Calculated properties

Q: What does r²SCAN give for ScCo4Au (F-43m, cubic)?
A: The total DOS at the Fermi energy calculated with SOC is 0.94 per eV per atom.

Task: estimate the r²SCAN result for UCoP2 (P4/nmm, tetragonal) (+2% uniaxial strain along [001]) (remark: doubtful).
Answer: strain-induced change in total energy 3.185 meV/atom and uniaxial stress σ (positive in tension) 3.260 GPa

Q: What does r²SCAN give for KFeVS3 (P21/m, monoclinic)?
A: The K-site Vzz is -1.69 ×10²¹ V/m², the quadrupole asymmetry parameter for potassium is 0.03, the absolute value of eQV_zz/h at the potassium nucleus is 2.46 MHz, the highest zero-field quadrupole resonance frequency of the K nuclei is 1.23 MHz, the Fe-site Vzz is -8.83 ×10²¹ V/m² and the quadrupole asymmetry parameter for iron is 0.48.

Q: What does r2SCAN+rVV10 give for a film of ZnTiO3(0001) on MgS(100)?
A: The interface separation energy is 0.68 J/m², the shortest film–substrate distance is 2.21 Å and the dipole potential step across the interface is -0.23 eV.

Q: What does r²SCAN give for BaLaZn2 (P4/mmm, tetragonal)?
A: The bare Drude plasma energy is 4.07 eV, the unscreened plasma energy (minimum over polarisation directions) is 3.28 eV, the first (lowest) plasmon energy is 9.40 eV, the −ε1/ε2 at 633 nm is 0.29, the solar absorptance of an opaque sample is 38 % and the luminous transmittance of a 10 nm thick film is 27 %.

Q: What does HSE give for a H interstitial in ZnAl2GeN4 (I-42m, tetragonal)?
A: The (+1/-1) charge transition level above the VBM is 3.14 eV and the (+1/-1) charge transition level below the CBM is 1.09 eV.

Q: What does r²SCAN give for Y2CSe (R-3m, rhombohedral)?
A: The mean vibrational frequency is 212 1/cm, the Debye characteristic temperature from the first moment of the phonon spectrum is 408 K, the widest phononic band gap is 0 1/cm, the ZPE is 39.5 meV/atom and the cv at 298 K is 0.335 kJ/(kg K).

Experiment gives Mg0.5Zn0.5O (alloy, P63mc) a band gap of 4.5 eV (film).
Q: What does HSE give for ordered Mg0.5Zn0.5O (P4/nmm, tetragonal)?
A: The calculated minimum direct band gap is 4.645 eV.

In experiments on Y2Ti2O7 (Fd-3m), the bulk modulus is 170.7 GPa (single crystal, resonant ultrasound spectroscopy).
Task: estimate the r2SCAN+D4 result for pyrochlore Y2Ti2O7 (Fd-3m, cubic).
Answer: bulk modulus B0 206 GPa

Q: What does PBEsol+DMFT give for CrAl (P4/nmm, tetragonal)?
A: The largest screened d-shell local moment in the paramagnetic phase is 0.209 μB and the largest instantaneous d-shell moment m_inst is 1.946 μB.

Q: What does GGA-PBEsol give for NiZn13 (C2/m, monoclinic)?
A: The near-Fermi-level density of states (DOS, window half-width ≈ 0.4 eV) is 0.234 states/eV per atom.

Q: What does DFT-LDA give for CdAlGaSe3Te (P1, triclinic) (+1.5% biaxial strain in the (100) plane)?
A: The volume per atom is 27 Å3/atom.